DFT results

Crystal  Symmetry  System  Theory  Result  lab value
SmCu3Fe4O12  Im-3  -  r2SCAN+U  volume 10.1 Å³ per atom  volume 9.88 Å³/atom (300 K, diffraction)
RhGa₂In  #119  -  r2SCAN  density 8.997 g/cm³; mean distance to the nearest neighbour 2.856 Å; lattice constant a 4.042 Å; lattice constant c 8.072 Å; mean distance from the Ga site to its 12 nearest neighbours 2.856 Å  -
SnGe5  P-4m2  -  PBEsol  lowest optical phonon at the zone centre (negative if imaginary) 42.10 cm⁻¹; mean lattice thermal conductivity at 300 K 18.34 W/(m K); lattice thermal conductivity across the c axis at 300 K 20.69 W/(m K); lattice thermal conductivity along the c axis at 300 K 13.63 W/(m K); mean lattice thermal conductivity at 300 K with a single isotope of each element 19.68 W/(m K)  -
Na₃MnZr₂Se₆  #12  -  r2SCAN  nearest neighbours (Mn–Se) 2.73 Å; nearest neighbours (Zr–Se) 2.73 Å; nearest neighbours (Na–Se) 2.96 Å  -
HfSiO4  P21/m  -  LDA  volume 10.3 Å³ per atom  HfSiO4 (I41/amd): volume 10.73 Å³/atom (diffraction)
Ba₂Pt₆ZnSi  #166  -  r2SCAN  field gradient Vzz (Ba) -7.24 ×10²¹ V/m²; field gradient's asymmetry (Ba) 0.00; quadrupole coupling size (Ba) 41.3 MHz; highest NQR line (Ba) 20.7 MHz; field gradient Vzz (Zn) -10.2 ×10²¹ V/m²; field gradient's asymmetry (Zn) 0.00  -
AgGaSeS  I212121  (110) surface, ending in S over AgGa, from the bulk band edges  r2SCAN  surface electron affinity 4.68 eV  -
Hf₃Mn₂Rh  #123  -  r2SCAN  unscreened plasma energy of free electrons 3.54 eV; least unscreened plasma energy over polarisations 3.06 eV; lowest plasmon 15.99 eV; sunlight absorbed by an opaque piece 45 %; daylight through a 10 nm film 22 %; width of hyperbolic range 0.00 eV  -